Calculated properties

Calculations on PdCr2O6 (No. 58) with r²SCAN + SOC yield an orbital moments (spins along b, Cr) of -0.028 μB and an orbital moments (spins along c, Cr) of -0.027 μB.

With HSE, we obtain for Ti6Se5O (No. 189) a density of states within about 0.4 eV of the Fermi level of 0.140 states/eV per atom, a shear modulus (Hill average) of 86.80 GPa, a Young's modulus (Hill average) of 216.1 GPa, a highest zone-centre vibration of the computed cell of 371.6 cm⁻¹, a Poisson's ratio (Hill average) of 0.245 and a longitudinal speed of sound in a polycrystal of 6.437 km/s.

With HSE06+D3, we obtain for BTeS (No. 2) a mean electron effective mass of 0.42 electron masses.

With r²SCAN, we obtain for Ra2SrNpO6 (No. 14) a sizes of spin moments (with spin-orbit coupling, Np) of 0.95 μB.

With r²SCAN, we obtain for perovskite SrIrO3 (Pnma) a bulk modulus of 189 GPa. When SrIrO3 (Pnma) is measured, the bulk modulus is 187.1 GPa.

Calculations on D022 VPd3 (No. 139) (+2% (001) biaxial strain) with GGA-PBEsol yield a lowest optical phonon at the zone centre (negative if imaginary) of 139.2 cm⁻¹.

Calculations on PaRuPt2 (No. 123) with r²SCAN yield a theoretical band gap with spin-orbit coupling of 0.00 eV.

Calculations on AuTe2Cl (Cmcm) with HSE06 + SOC yield a undoped Seebeck coefficient (c, 300 K) of -50 μV/K, a undoped Seebeck coefficient (c, 600 K) of -61 μV/K and a undoped Seebeck coefficient (c, 900 K) of -67 μV/K.